{"formula": "ZrO(SO4)", "sg": "C2/c", "xc": "DFT (r2SCAN)", "bulk modulus [GPa]": 58}
{"formula": "EuMnO3Rb", "sg": "Cmcm, No. 63", "xc": "r²SCAN+U", "field gradient Vzz (Rb) [×10²¹ V/m²]": 4.06, "field gradient's asymmetry (Rb)": 0.14, "quadrupole coupling size (Rb) [MHz]": 13.1, "highest NQR line (Rb) [MHz]": 6.57, "field gradient Vzz (Mn) [×10²¹ V/m²]": -8.21, "field gradient's asymmetry (Mn)": 0.65}
{"formula": "zinc-blende GaP", "sg": "F-43m", "measured": "formation enthalpy = -103.2 kJ/mol (298 K, tin solution calorimetry)", "xc": "revPBE+D3", "formation energy [eV/atom]": -0.39}
{"formula": "CaIn2Sc", "sg": "P4/mmm, No. 123", "xc": "DFT (r2SCAN)", "elastic constant (C11) [GPa]": 62.9, "elastic constant (C12) [GPa]": 45.9, "elastic constant (C13) [GPa]": 46.5, "elastic constant (C33) [GPa]": 64.1, "elastic constant (C44) [GPa]": 48.0, "elastic constant (C66) [GPa]": 51.7}
{"formula": "Ag3Au2Ba3", "sg": "Cmcm, No. 63", "xc": "DFT (r2SCAN)", "plasma frequency [eV]": 2.59, "rms Fermi velocity [×10⁵ m/s]": 4.34, "resistivity times mean free path [×10⁻¹⁶ Ω m²]": 34.1, "lowest plasma frequency [eV]": 2.45, "highest plasma frequency [eV]": 2.83, "resistivity times mean free path along best axis [×10⁻¹⁶ Ω m²]": 29.7}
{"formula": "Cl2I2Ta", "sg": "Immm, No. 71", "case": "substitutional O on the Cl site (O_Cl)", "xc": "r²SCAN+rVV10 with HSE06 band edges", "unpaired electrons (charge +1)": 0.00, "unpaired electrons (charge 0)": 1, "unpaired electrons (charge -1)": 0.00}
{"formula": "Mg3ZnTe4", "sg": "P-43m", "case": "interstitial Te", "xc": "r²SCAN+rVV10 with HSE06 band edges", "zero phonon line (hole capture at charge -2) [eV]": 1.92, "relaxation energy (hole capture at charge -2) [eV]": 0.53, "emission peak if radiative (hole capture at charge -2) [eV]": 1.38, "emission width at 300 K (hole capture at charge -2) [eV]": 0.40}
{"formula": "Mg2N3V", "sg": "Cmc21, No. 36", "case": "T = 300 K", "xc": "DFT (r2SCAN)", "frequency below which heat is carried in 100 nm grains (50%) [cm-1]": 160, "frequency below which heat is carried in 100 nm grains (90%) [cm-1]": 302}
{"formula": "InSn2Y5", "sg": "I4/mcm, No. 140", "xc": "DFT (r2SCAN)", "theoretical band gap [eV]": 0.00}
{"formula": "Sc4Ge2O4Te", "sg": "C2/c", "xc": "DFT (r2SCAN)", "density [g/cm³]": 4.83, "energy above competing phases [meV/atom]": 58, "cohesive energy [eV/atom]": 6.02, "states at Fermi level [per eV per atom]": 0.11}
{"formula": "CRuY2Zn", "sg": "P4/mmm, No. 123", "xc": "DFT (r2SCAN)", "formation energy [eV/atom]": -0.47}
{"formula": "Ta2O5", "sg": "Pmmn", "case": "+4.5% biaxial strain in the (001) plane", "measured": "unstrained Ta2O5 (Pmmm): volume = 12.73 Å³/atom (diffraction)", "xc": "r²SCAN+D3(BJ)", "volume [Å³/atom]": 14.9}
{"formula": "AlCuIn4S8", "sg": "P-42m, No. 111", "xc": "hybrid DFT (HSE06)", "remark": "without LO-TO splitting", "highest zone-center phonon [cm-1]": 446}
{"formula": "HfMn4Nb", "sg": "P63mc, No. 186", "xc": "DFT (r2SCAN)", "density [g/cm³]": 8.87, "energy above competing phases [meV/atom]": 0, "cohesive energy [eV/atom]": 4.41, "states at Fermi level [per eV per atom]": 0.71}
{"formula": "Cu2S2SiTe2Zn", "sg": "Fmm2, No. 42", "xc": "hybrid DFT (HSE06)", "theoretical band gap [eV]": 0.96}
{"formula": "LaMg3", "sg": "P63/mmc, No. 194", "measured": "LaMg3 (Fm-3m): formation enthalpy = -12.9 kcal/mol (298 K)", "xc": "PET-MAD-S 1.6 (machine-learned potential)", "formation energy [eV/atom]": -0.12}